Computed values

DD-RSH-CAM gives ZnAg₂SiS₄ [No. 7] a calculated largest gap near E_F of 3.474 eV and a calculated energy gap between occupied and unoccupied states of 3.474 eV. When it is measured, the band gap is 3.28 eV (monoclinic, direct).

MACE-MPA-0 (machine-learned potential) gives RuSc₂PbO₆ [No. 146] (remark: without LO-TO splitting) a highest Γ-point phonon frequency of 549 1/cm.

PBEsol on HSE06 bands + spin-orbit coupling predicts that Al₂GaN₃ [No. 164] (at a pressure of 8 GPa) has an orientation-averaged electron mobility at 300 K of 559.4 cm2/V·s, an ab-plane electron mobility μ_e at T = 300 K of 541.6 cm2/V·s, an electron mobility along the c axis at 300 K of 594.9 cm2/V·s, an orientation-averaged mobility of holes at 300 K of 34.82 cm2/V·s, a μ_h in the basal plane at 300 K of 36.54 cm2/V·s and a c-axis hole mobility at 300 K of 31.39 cm2/V·s.

r²SCAN+rVV10 gives NbKSe₂ [No. 194] a D_calc of 5.33 g/cm3, an energy relative to competing phases of 7 meV atom⁻¹ and an energy of cohesion of 4.47 eV atom⁻¹.

DFT (r2SCAN) predicts that Rh₂MoZr₃ [No. 123] has a volume-normalised absorption cross-section of a small spherical particle in water over 400–700 nm of 13 μm²/μm³ and a volume-normalised absorption cross-section of a small spherical particle in water over 700–1350 nm of 4.6 μm²/μm³.

DFT (r2SCAN) gives Zr₅Ge₃O [No. 193] an imaginary part of the interband dielectric function at 3 eV of 16 and an imaginary part of the interband dielectric function at 5 eV of 13.

DFT (r2SCAN) gives ZnY₄C₂S [No. 187] a D(E_F) of 0.13 per eV per atom.

DFT (r2SCAN) predicts that BaBr₂F₈ [No. 82] has a V_zz(Br) of -160 ×10²¹ V/m², a η_Q(Br) of 0.02, a size of the Br NMR quadrupolar coupling C_Q of 1196 MHz and a Br NQR frequency ν_NQR (highest line) of 598 MHz.

DFT (r2SCAN) predicts that PdNi [No. 166] has a magnetic moment on the nickel atom of 1.04 μB and a magnetic moment on the palladium atom of 0.22 μB.

r²SCAN + spin-orbit coupling gives electrons as charge carriers in buetschliite (K₂CaC₂O₆) a Seebeck coefficient S at T = 600 K and doping concentration 1e+18 cm⁻³ of -579 μV/K, a Seebeck coefficient S at T = 600 K and doping concentration 1e+19 cm⁻³ of -382 μV/K, a Seebeck coefficient S at T = 600 K and doping concentration 1e+20 cm⁻³ of -201 μV/K and a Seebeck coefficient S at T = 600 K and doping concentration 1e+21 cm⁻³ of -88 μV/K.

DFT (PBEsol) predicts that a neutral vacancy on the sodium sublattice (site 2 of 3) in HgNa₃F₆ [No. 146] (vs. pure elements, 30 atoms/cell) has a defect formation enthalpy ΔH_f of 5.71 eV.

DFT (LDA) gives a neutral Si vacancy in Ti2SiGe3 [C222] (36-atom cell) a DOS within ~0.4 eV of E_F of 0.490 states/eV per atom.

hybrid DFT (HSE06) gives InCd₂CuSe₄ [No. 8] a calculated bandgap energy of 0.70 eV. In experiments on InCd2CuSe4 (alloy, F-43m), the band gap is 1.05 eV.

rVV10 predicts that Sn₃NbS₇Se [No. 156] has a formation energy from the elements of -0.59 eV atom⁻¹.

DFT (r2SCAN) gives the Co₂TiAs (331) surface [No. 225] a surface energy of 1.27 J/m^2.

r²SCAN+rVV10 shifted to the HSE06 gap gives PbSrNa₂Cl₆ [No. 146] a direct optical absorption onset E_onset at 1 μm⁻¹ of 5.31 eV, a calculated absorption onset relative to the band gap of 0.01 eV, a direct optical absorption onset E_onset at 10 μm⁻¹ of 5.62 eV, a direct absorption coefficient at 589 nm of 0.00 per μm and a limiting efficiency of a 0.5-micrometre-thick solar cell based on the direct absorption spectrum of 0.0 %.

HSE06 with spin-orbit coupling where it matters, at 300 K predicts that RbPO₃ [No. 14] has a hole density-of-states effective mass (HSE06) of 12.12 m_e.

rSCAN predicts that cooperite (PtS) has an electron effective mass of 1.07 m_e.

DFT (r2SCAN) predicts that IrSrTeO₆ [No. 149] has an atomic volume of 14.3 Å3/atom.

DFT (r2SCAN) gives pyrochlore Hf₂Y₂O₇ a stiffness coefficient c11 of 331 GPa, a stiffness coefficient c12 of 108 GPa and a stiffness coefficient c44 of 97.8 GPa.

DFT (r2SCAN) gives NbGaBa₂O₆ [No. 225] a lowest zone-center optical phonon frequency (negative if imaginary) of 130.8 1/cm, a mean phonon thermal conductivity κ_ph at a temperature of 300 K of 7.165 W/m-K and an isotropic average of the lattice thermal conductivity tensor at 300 K in the absence of isotopic disorder of 7.198 W/m-K.

DFT (r2SCAN) gives Y₂O₂Te [No. 70] (T/K = 600) a 50% thermal conductivity accumulation frequency at 100 nm grain size of 70 1/cm and a 90% thermal conductivity accumulation frequency at 100 nm grain size of 204 1/cm.

r²SCAN+rVV10 gives Sn2TiTe6 [C2/m] (remark: without LO-TO splitting) a highest Γ-point phonon frequency of 229 1/cm.

BEEF-vdW predicts that a neutral vacancy on the fluorine sublattice (next to 2 Ag) in Bi₂AgF₈ [No. 12] (33-atom supercell) has a DOS within ~0.4 eV of E_F of 0.180 states/eV per atom.

r²SCAN+rVV10 with HSE06 band edges predicts that a vacancy on the cadmium sublattice in CdMgTe₂ [No. 115] (remark: further charges may be stable) has a number of unpaired electrons (q = +2) of 0.00, a number of unpaired electrons (q = -1) of 1 and a number of unpaired electrons (q = -2) of 0.00.

DFT (r2SCAN) predicts that SnGaRb [No. 194] has a formation energy from the elements of -0.27 eV atom⁻¹.

r²SCAN+rVV10 gives C12H24N2O6S2V [P1] a stiffness coefficient c11 of 29.4 GPa, a stiffness coefficient c12 of 16.0 GPa, a stiffness coefficient c13 of 4.3 GPa, a stiffness coefficient c22 of 41.6 GPa, a stiffness coefficient c23 of 6.4 GPa and a stiffness coefficient c33 of 23.4 GPa.

DFT (r2SCAN) predicts that BaPtAuAl5 [Imm2] has a perceptual lightness L* of 77, a CIELAB a* (+ red, − green) of 1, a CIELAB b* of -5 and a chroma C* of 5.

DFT (r2SCAN) predicts that SrCu2GaAl [P4/nmm] has a ħω_p (intraband, unscreened) of 5.60 eV, a minimum Drude plasma frequency over polarization directions of 4.49 eV, an energy of the lowest plasmon mode of 12.45 eV, a Q_LSP (−ε′/ε″) at 633 nm of 1.3, a total solar absorptance of an opaque surface of 26 % and a luminous transmittance T_lum for a 10 nm thin film of 34 %.

DFT (r2SCAN) predicts that CuFeHf₄P₂ [No. 6] has an atomic volume of 16.4 Å3/atom.

DFT (r2SCAN) gives Pt4GaSi3 [Pm] (remark: metallic, and in good metals electrons carry most of the heat) a bulk-to-shear modulus ratio of 2.37, a longitudinal wave velocity of 4.76 km s⁻¹, a v_t of 2.47 km s⁻¹, an average sound velocity of 2.77 km s⁻¹, a Debye temperature (Θ_D) of 332 K and a theoretical minimum κ_L of 0.88 W/m-K.

r²SCAN+rVV10 predicts that CsGeTaS₅ [No. 2] has a DOS effective mass m_d* of the conduction band of 1.7 m_e, a N_c at 300 K of 5.3e+19 cm⁻³, an energy separation to the next conduction band of 0.83 eV, an effective mass of holes of 1.9 m_e, a hole DOS mass m_dh of 3.6 m_e and a valence band effective density of states N_v at 300 K of 1.7e+20 cm⁻³.